HfZr2PtAu2Al3 (space group Amm2) by r²SCAN => ΔE_hull 0.0 meV atom⁻¹, E_coh per atom 5.43 eV per atom, DOS at the Fermi level 0.31 per eV per atom, band-structure Sommerfeld coefficient γ_band 6.57 mJ/(mol K²), calculated density 10.51 g/cm3, ΔEf with SOC -0.907 eV per atom
monoclinic Hf1 P3 Sc2 (space group C2/m) by r²SCAN => ΔE_hull 0.0 meV atom⁻¹, E_coh per atom 5.73 eV per atom, DOS at the Fermi level 0.25 per eV per atom, band-structure Sommerfeld coefficient γ_band 3.54 mJ/(mol K²), calculated density 5.44 g/cm3, ΔEf with SOC -1.631 eV per atom
monoclinic ordered Ga0.5Al0.5As (space group P2/m) by r²SCAN => lowest optical-branch frequency at the BZ center (negative for an imaginary mode) 52.25 1/cm, directionally averaged linear coefficient of thermal expansion (CTE) at room temperature 5.957 10⁻⁶/K, Gruneisen gamma at room temperature 0.752, Cp at room temperature 45.58 J/(mol K), standard entropy at 298.15 K 59.78 J/(mol K)
tetragonal Nb2 W3 Zr1 (space group P4/mmm) by PBEsol+DMFT => electronic heat capacity coefficient 14.184 mJ/(mol K²)
hexagonal Ge3 La2 Zn6 (space group P-62m) by r²SCAN => 300 K volume 19.48 Å3/atom, theoretical density at a temperature of 300 K 6.88 g/cm3, bulk modulus without zero-point or thermal effects 82 GPa, bulk modulus at 0 K 80 GPa, bulk modulus at room temperature 77 GPa, Cp at room temperature 273 J/(mol K); vs measured: volume = 19.41 Å³/atom (diffraction)
hexagonal In2 Y1 (space group P6/mmm) by r²SCAN => ΔE_hull 48 meV atom⁻¹, E_coh per atom 3.52 eV per atom, DOS at the Fermi level 0.45 per eV per atom, band-structure Sommerfeld coefficient γ_band 3.15 mJ/(mol K²), calculated density 7.00 g/cm3
rhombohedral europium oxyfluoride (EuOF) (space group R-3m) by r²SCAN => vib. entropy (50 K) 4.2 J/(mol K), vib. entropy (100 K) 18.0 J/(mol K), vib. entropy (200 K) 47.7 J/(mol K), vib. entropy (298 K) 71.4 J/(mol K), vib. entropy (600 K) 119.4 J/(mol K), vib. entropy (1000 K) 156.6 J/(mol K)
tetragonal Mn1 Rh1 Sc1 Si2 (space group I-4m2) by r²SCAN => ΔE_hull 5 meV atom⁻¹, E_coh per atom 5.25 eV per atom, DOS at the Fermi level 0.33 per eV per atom, band-structure Sommerfeld coefficient γ_band 3.95 mJ/(mol K²), calculated density 5.59 g/cm3
trigonal C2 Mg3 Y9 (space group P-3m1) by r²SCAN => ΔE_hull 2 meV atom⁻¹, E_coh per atom 4.33 eV per atom, DOS at the Fermi level 0.92 per eV per atom, band-structure Sommerfeld coefficient γ_band 30.2 mJ/(mol K²), calculated density 3.96 g/cm3
LaMgRu (space group P-62m) by r²SCAN => ΔE_hull 80 meV atom⁻¹, E_coh per atom 4.14 eV per atom, DOS at the Fermi level 0.68 per eV per atom, band-structure Sommerfeld coefficient γ_band 4.77 mJ/(mol K²), calculated density 6.65 g/cm3
rhombohedral La3 Ni6 Pt1 Rh2 (space group R-3m) by r²SCAN => ΔE_hull 91 meV atom⁻¹, E_coh per atom 5.11 eV per atom, DOS at the Fermi level 0.69 per eV per atom, band-structure Sommerfeld coefficient γ_band 19.4 mJ/(mol K²), calculated density 9.93 g/cm3, ΔEf with SOC -0.421 eV per atom
MgRuIrSn (space group F-43m) by PBEsol+DMFT => electronic heat capacity coefficient 3.220 mJ/(mol K²)
Ru3Co2Al5 (space group R-3m) by PBEsol+DMFT => electronic heat capacity coefficient 17.30 mJ/(mol K²)
orthorhombic Ir5 Mn1 (space group Cmmm) by PBEsol+DMFT => electronic heat capacity coefficient 27.894 mJ/(mol K²)
trigonal Al2 C2 Ca1 (space group P-3m1) by first-order quasi-harmonic phonons in HSE06 (with r2SCAN's k-mesh correction) => average linear thermal expansion coefficient at room temperature (HSE06) 7.5 10⁻⁶/K, HSE06 mean CLTE, 300 K to 1000 K 9.3 10⁻⁶/K, mode-averaged Gruneisen parameter ⟨γ⟩ from HSE06 at room temperature 1.27, (∂P/∂T)_V at room temperature (HSE06) 2.91 MPa/K, KR (300 K, HSE06) 127.4 GPa, Cp(300 K) from HSE06 90.5 J/(mol K)
cubic iron (Fe) (space group Fm-3m), pressurized to 2.5 GPa by PET-OMAD-S (machine-learned potential) => directionally averaged linear coefficient of thermal expansion (CTE) at room temperature 11.11 10⁻⁶/K, Gruneisen gamma at room temperature 2.732, Cp at room temperature 23.21 J/(mol K), standard entropy at 298.15 K 24.55 J/(mol K); vs measured: Fe (Im-3m) at ambient pressure: Grüneisen parameter = 1.6 (derived from expansion, compressibility and heat capacity), heat capacity = 24.6 J/(mol K) (approximate value); Fe (bcc, Im-3m) at ambient pressure: linear thermal expansion coefficient = 11.9 10⁻⁶/K (294 K); Fe (α, Im-3m) at ambient pressure: standard entropy = 6.52 cal/(mol K) (298 K)
Al17.6Y13.4Hf10.9O37.8N20.3 glass by r2SCAN+rVV10 (remark: a learned potential made the glass) => phonon entropy Sph (T = 300 K) 2.18 k_B per atom, zero-point energy per atom 74.5 meV atom⁻¹
orthorhombic C12H16N6Zn (space group Fddd) by r2SCAN+rVV10 => vib. entropy (50 K) 42 J/(mol K), vib. entropy (100 K) 116 J/(mol K), vib. entropy (200 K) 259 J/(mol K), vib. entropy (298 K) 378 J/(mol K), vib. entropy (600 K) 682 J/(mol K), vib. entropy (1000 K) 994 J/(mol K)
NaBeAsO4 (space group I-4) by a learned potential, harmonic, on a structure that the potential relaxed and DFT didn't => MLIP ratio of the top to the bottom of the first phonon gap (1 if gapless) 1.3, zero-point vibrational energy (ZPVE) from a machine-learning interatomic potential 86.0 meV atom⁻¹, vibrational entropy at 298 K by a learned potential 116.9 J/(mol K)
cubic Fe7 Rh1 (space group Fm-3m), fixed RhNi7 cell by PBEsol+DMFT => electronic heat capacity coefficient 82.48 mJ/(mol K²)
hexagonal Hf6 In2 Rh1 (space group P-62m) by r²SCAN => ΔE_hull 5 meV atom⁻¹, E_coh per atom 5.74 eV per atom, DOS at the Fermi level 0.96 per eV per atom, band-structure Sommerfeld coefficient γ_band 20.34 mJ/(mol K²), calculated density 12.2 g/cm3, ΔEf with SOC -0.368 eV per atom
rhombohedral Ag1 Mg4 Pd2 Rh1 (space group R-3m), (11-20) biaxial strain, ε = -1.5% by PBEsol+DMFT => electronic heat capacity coefficient 9.216 mJ/(mol K²)
monoclinic F8 Hg2 Rb1 (space group C2/m) by r2SCAN+rVV10 => ΔE_hull 69 meV atom⁻¹, E_coh per atom 2.37 eV per atom, DOS at the Fermi level 0.77 per eV per atom, band-structure Sommerfeld coefficient γ_band 20.0 mJ/(mol K²), calculated density 5.21 g/cm3, ΔEf with SOC -1.530 eV per atom
monoclinic Ag1 Al1 Cd1 Te3 (space group Cm) by r2SCAN+rVV10, harmonic, at constant volume => Cv (r2SCAN, harmonic, T = 298 K) 142.8 J/(mol K)
ZrNiAl-type YPdAl by r²SCAN => ΔE_hull 16 meV atom⁻¹, E_coh per atom 4.84 eV per atom, DOS at the Fermi level 0.66 per eV per atom, band-structure Sommerfeld coefficient γ_band 4.68 mJ/(mol K²), calculated density 6.19 g/cm3
MoCo2Ir (space group Cmcm) by r²SCAN => ΔE_hull 84 meV atom⁻¹, E_coh per atom 5.64 eV per atom, DOS at the Fermi level 0.50 per eV per atom, band-structure Sommerfeld coefficient γ_band 4.68 mJ/(mol K²), calculated density 13.38 g/cm3, ΔEf with SOC -0.088 eV per atom
monoclinic Ba2 F7 Y1 (space group P21/c) by r²SCAN => constant-volume heat capacity at 50 K 56 J/(mol K), constant-volume heat capacity at 100 K 129 J/(mol K), constant-volume heat capacity at 200 K 200 J/(mol K), constant-volume heat capacity at 298 K 225 J/(mol K), constant-volume heat capacity at 600 K 243 J/(mol K), constant-volume heat capacity at 1000 K 247 J/(mol K)
orthorhombic Ba1 Ge1 N4 Y2 (space group Cmcm) by r²SCAN => vib. entropy (50 K) 12.0 J/(mol K), vib. entropy (100 K) 47.2 J/(mol K), vib. entropy (200 K) 120.8 J/(mol K), vib. entropy (298 K) 180.0 J/(mol K), vib. entropy (600 K) 304.0 J/(mol K), vib. entropy (1000 K) 402.4 J/(mol K)
spinel silver molybdate (Ag2MoO4) by a learned potential, harmonic, on a structure that the potential relaxed and DFT didn't => MLIP ratio of the top to the bottom of the first phonon gap (1 if gapless) 1.42, zero-point vibrational energy (ZPVE) from a machine-learning interatomic potential 54.0 meV atom⁻¹, vibrational entropy at 298 K by a learned potential 217.0 J/(mol K); vs measured: standard entropy = 51 cal/(mol K) (298 K)
ScVCoB6 (space group Pmma) by r2SCAN, quasi-harmonic to first order, at constant pressure, with the electrons' part, if any => constant-pressure heat capacity Cp at room temperature computed with the r2SCAN functional 143.1 J/(mol K)
Sn-alloyed AgIn2 (Sn site fraction 4/16 on the In sublattice) by r²SCAN => volumetric change from elements to compound -3.50 %, energy of formation ΔEf -0.0234 eV/atom, energy with respect to the most stable combination of other phases 0.015 eV/atom
orthorhombic Au4 Ca1 Mg2 (space group Immm) by r²SCAN => ΔE_hull 50 meV atom⁻¹, E_coh per atom 3.37 eV per atom, DOS at the Fermi level 0.29 per eV per atom, band-structure Sommerfeld coefficient γ_band 4.76 mJ/(mol K²), calculated density 10.2 g/cm3, ΔEf with SOC -0.628 eV per atom